{"formula": "monoclinic iron(III) tantalate", "sg": "P2/c", "xc": "r²SCAN+U", "bulk modulus [GPa]": 211}
{"formula": "monoclinic magnesium manganite", "sg": "Cm", "xc": "r²SCAN+U", "bulk modulus [GPa]": 163, "measured": "MgMn2O4 (tetragonal spinel, I41/amd): bulk modulus = 156 GPa (high-pressure synchrotron powder XRD)"}
{"formula": "cubic P₃SSc₄", "sg": "Pm3̄m", "xc": "DFT-r2SCAN", "bulk modulus [GPa]": 105}
{"formula": "monoclinic B₂Co₂Ta", "sg": "C2/m", "xc": "DFT-r2SCAN", "bulk modulus [GPa]": 264}
{"formula": "orthorhombic B₂Fe₂Ga", "sg": "Cmmm", "xc": "MACE-MPA-0 (machine-learned potential)", "bulk modulus [GPa]": 180}
{"formula": "orthorhombic HfRu₆Zr₅", "sg": "Immm", "xc": "DFT-r2SCAN", "bulk modulus [GPa]": 194}
{"formula": "tetragonal AuCo₄Ti₅", "sg": "P4/mmm", "xc": "DFT-r2SCAN", "bulk modulus [GPa]": 157}
{"formula": "monoclinic Co₂Hf₂Zr₃", "sg": "C2/m", "xc": "DFT-r2SCAN", "bulk modulus [GPa]": 110}
{"formula": "monoclinic Bi₂OSr₄", "sg": "P2₁/m", "xc": "r²SCAN+rVV10", "bulk modulus [GPa]": 28}
{"formula": "rhombohedral Al₄MnNi₃", "sg": "R3̄m", "xc": "DFT-r2SCAN", "bulk modulus [GPa]": 146}
{"formula": "monoclinic Ag₆Al", "sg": "C2/m", "xc": "MACE-MPA-0 (machine-learned potential)", "bulk modulus [GPa]": 83}
{"formula": "tetragonal AgLa₄Zn₃", "sg": "P4/mmm", "xc": "DFT-r2SCAN", "bulk modulus [GPa]": 50}
{"formula": "orthorhombic B₃NP₂", "sg": "Imm2", "xc": "MACE-MPA-0 (machine-learned potential)", "bulk modulus [GPa]": 182}
{"formula": "HfZr5C4N2", "sg": "C2/m", "xc": "SevenNet-l3i5 (machine-learned potential)", "bulk modulus [GPa]": 230}
{"formula": "cubic CoIrP", "sg": "F4̄3m", "xc": "DFT-r2SCAN", "bulk modulus [GPa]": 270}
{"formula": "hexagonal IrSe₂Ti₆", "sg": "P6̄2m", "xc": "DFT-r2SCAN", "bulk modulus [GPa]": 148}
{"formula": "orthorhombic Hg₂MgSe₃", "sg": "Imm2", "xc": "r²SCAN+rVV10", "bulk modulus [GPa]": 52}
{"formula": "orthorhombic NbPSe", "sg": "Immm", "xc": "DFT-r2SCAN", "bulk modulus [GPa]": 134}
{"formula": "tetragonal CoLaSi", "sg": "P4/nmm", "xc": "r²SCAN+rVV10", "bulk modulus [GPa]": 58}
{"formula": "rhombohedral MgNb₂O₄", "sg": "R3m", "xc": "r²SCAN+rVV10", "bulk modulus [GPa]": 118}
{"formula": "Li2SnSSe2", "sg": "Imm2", "xc": "PET-OMat-S (machine-learned potential)", "bulk modulus [GPa]": 29}
{"formula": "monoclinic Al₂GaInN₄", "sg": "Cm", "xc": "DFT-r2SCAN", "bulk modulus [GPa]": 185}
{"formula": "olivine-type Fe₂Se₄Si", "xc": "DFT-r2SCAN", "bulk modulus [GPa]": 59}
{"formula": "tetragonal GeHgK₂Se₄", "sg": "I4̄2m", "xc": "r²SCAN+rVV10", "bulk modulus [GPa]": 27}
{"formula": "monoclinic As₃Cd₂NSn₂", "sg": "C2", "xc": "DFT-r2SCAN", "bulk modulus [GPa]": 66}
{"formula": "orthorhombic Cd₂Ge₄MnRe₅", "sg": "Cmmm", "xc": "DFT-r2SCAN", "remark": "not the ground state", "bulk modulus [GPa]": 166}
{"formula": "monoclinic AuCu₁₆La₁₅O₄₈", "sg": "Cm", "xc": "r²SCAN+U", "bulk modulus [GPa]": 156}
{"formula": "monoclinic BiLaO₄", "sg": "C2/c", "xc": "MACE-MPA-0 (machine-learned potential)", "bulk modulus [GPa]": 108}
{"formula": "rhombohedral Ga₂In₃P₃Sb₂", "sg": "R3m", "xc": "DFT-PBEsol", "bulk modulus [GPa]": 57}
{"formula": "Ta2Si", "sg": "Pnma", "xc": "r²SCAN+rVV10", "bulk modulus [GPa]": 225}
{"formula": "tetragonal HfN₃ScZr", "sg": "I4mm", "xc": "DFT-r2SCAN", "bulk modulus [GPa]": 254}
{"formula": "orthorhombic B₆RhSc₂", "sg": "Pbam", "xc": "DFT-r2SCAN", "bulk modulus [GPa]": 222}